Simulation summary

compound & space group & system & lab value & method & result \\
\hline
Ga$_{3}$AlN$_{4}$ & I$\bar{4}$2m & +1.2% biaxial strain parallel to (001) & Ga3AlN4 (alloy, P63mc): band gap = 3.95 eV (film, 106 nm, 300 K, spectroscopic ellipsometry) & DFT-HSE06 & theoretical direct band gap 3.505 eV \\
Cu$_{2}$CdGeS$_{3}$Se & Cm & (010) surface plane, film 11.7 angstroms in thickness & - & HSE03 & theoretical direct band gap 1.815 eV \\
Sc$_{3}$GaAl$_{3}$P$_{7}$ & R3m & - & - & DFT-PBEsol & theoretical direct band gap 1.342 eV \\
Si$_{2}$SSe$_{3}$ & C2 & lattice parameters set to Ge$_{2}$SSe$_{3}$ values & - & DFT-HSE06 & theoretical direct band gap 3.517 eV \\
Sn$_{2}$As$_{2}$Se$_{5}$ & P$\bar{3}$m1 & [1$\bar{1}$00]–[0001] shear strain: +1.5% & - & HSE06+D3 & theoretical direct band gap 0.570 eV; E$_{strain}$ 0.250 meV per atom; τ 0.225 GPa \\
Hg$_{2}$Cd$_{3}$S$_{5}$ & R3m & - & - & DFT-HSE06 & theoretical direct band gap 1.230 eV \\
Rb$_{2}$AsOF$_{5}$ & I4mm & +1% biaxial strain parallel to (110) & - & HISS & theoretical direct band gap 6.517 eV \\
ZrRhBi & F$\bar{4}$3m & +2% biaxial strain parallel to (001) & - & DFT (LDA) & theoretical direct band gap 0.708 eV \\
CaGaAsO & P6$_{3}$mc & [0001]–[1$\bar{1}$00] shear strain: +0.75% & - & SCAN+rVV10 & theoretical direct band gap 1.907 eV \\
Sn$_{2}$PtSe$_{6}$ & P$\bar{3}$1m & - & - & r2SCAN+rVV10+SOC & theoretical direct band gap 1.265 eV \\
GaAl$_{2}$P$_{2}$Sb & I$\bar{4}$m2 & (100) surface plane, film 8.0 angstroms in thickness & - & DFT-HSE06 & theoretical direct band gap 1.568 eV \\
Lu$_{2}$MoO$_{6}$ & I$\bar{4}$2m & - & - & r2SCAN+rVV10 & theoretical direct band gap 3.880 eV \\
ZnN$_{6}$ & C2 & uniaxial strain ∥ [100]: +3%, transverse dimensions constant & - & DFT-HSE06 & theoretical direct band gap 5.033 eV \\
Li$_{2}$PbGeCl$_{6}$ & R3 & - & - & HISS & theoretical direct band gap 5.311 eV; hole effective mass (harmonic mean over directions) 3.063 m_0; Hill-averaged shear modulus G$_{H}$ 6.48 GPa; Hill Young's modulus E$_{H}$ 16.72 GPa; second-order elastic constant C$_{11}$ 28.17 GPa; second-order elastic constant C$_{12}$ 13.90 GPa \\
Sr$_{4}$ZnCdSi$_{4}$O$_{2}$S$_{12}$ & P$\bar{4}$ & - & - & BLYP & theoretical direct band gap 3.330 eV \\
SbTeS$_{2}$ & P1 & - & - & HISS & theoretical direct band gap 1.175 eV \\